Calculated properties

- CsGa3 (space group I-4m2): r2SCAN (remark: signs depend on the cell's orientation) piezoelectric modulus e15 0.21 C/m², piezoelectric modulus e31 0.00 C/m²
- Ta5Cr4Fe (space group P4/mmm): r2SCAN largest on-site spin moment (sphere-integrated) 1.26 μB
- Ba2CaF8 (space group Cm): r2SCAN G-modulus 24.6 GPa, Young's modulus E 64.4 GPa, Poisson ratio 0.31, mass density 4.60 g/cm³, modulus of hydrostatic compression 54.3 GPa, AU 0.77
- hexagonal BN(0001) on top of monoclinic MnPS3(001), fit 2: r2SCAN+rVV10 with HSE06 band edges Ev(BN) - Ev(MnPS3) 0.533 eV, Ec(BN) - Ec(MnPS3) 3.06 eV
- R-3m Al4C3(0001) on R-3 La4Ti3O12(0001): r2SCAN+rVV10 with HSE06 band edges Ev(Al4C3) - Ev(La4Ti3O12) 3.61 eV, Ec(Al4C3) - Ec(La4Ti3O12) 1.26 eV
- Ga2AlP3 (010) surface (space group Cc), 17.3 Å thick: PET-MAD-S 1.6 (machine-learned potential) specific surface energy 0.95 J/m^2
- ZrCu4Cd (space group F-43m): HSE06 calculated band-gap energy 0.00 eV
- Co7Ni2Al (space group P4/mmm), double counting: fixed, bands: r2scan, kelvin: 600: r2SCAN+DMFT at 600 K with a fixed double counting, paramagnetic DMFT-calculated electronic gap of the paramagnet 0.0 eV, largest PM-state long-lived site magnetic moment along one axis calculated with DMFT 1.03 μB, maximum instantaneous local moment along a single axis (DMFT) 1.66 μB
- CsLuW2O8 (space group P2/c), at 300 K: r2SCAN lattice contribution to the thermal conductivity 1.9 W/(m K), isotopically pure κph 1.9 W/(m K), lattice thermal conductivity at a grain size of 100 nm 1.7 W/(m K), phonon thermal diffusivity Dph 0.91 mm²/s, volumetric heat capacity at constant volume 2.11 MJ/(m³ K), Cv-weighted anharmonic phonon linewidth as % of frequency 2.6
- β-AlIn0.25Ga0.75O3/β-Al0.25In0.25Ga1.5O3 on β-Al0.25In0.25Ga1.5O3(010): a dielectric-dependent hybrid+SOC Ec(β-Al0.25In0.25Ga1.5O3) - Ec(β-AlIn0.25Ga0.75O3) -0.603 eV, calculated band gap Eg of β-AlIn0.25Ga0.75O3 5.631 eV, calculated band gap Eg of β-Al0.25In0.25Ga1.5O3 4.944 eV
- RbScZnCl6 (space group P312): HSE06 volume 29.9 Å^3/atom
- Sc5Pb3 (space group P63/mcm): r2SCAN+D4 ΔHf -0.61 eV/atom; vs measured: formation enthalpy = -490 kJ/mol (by direct synthesis calorimetry)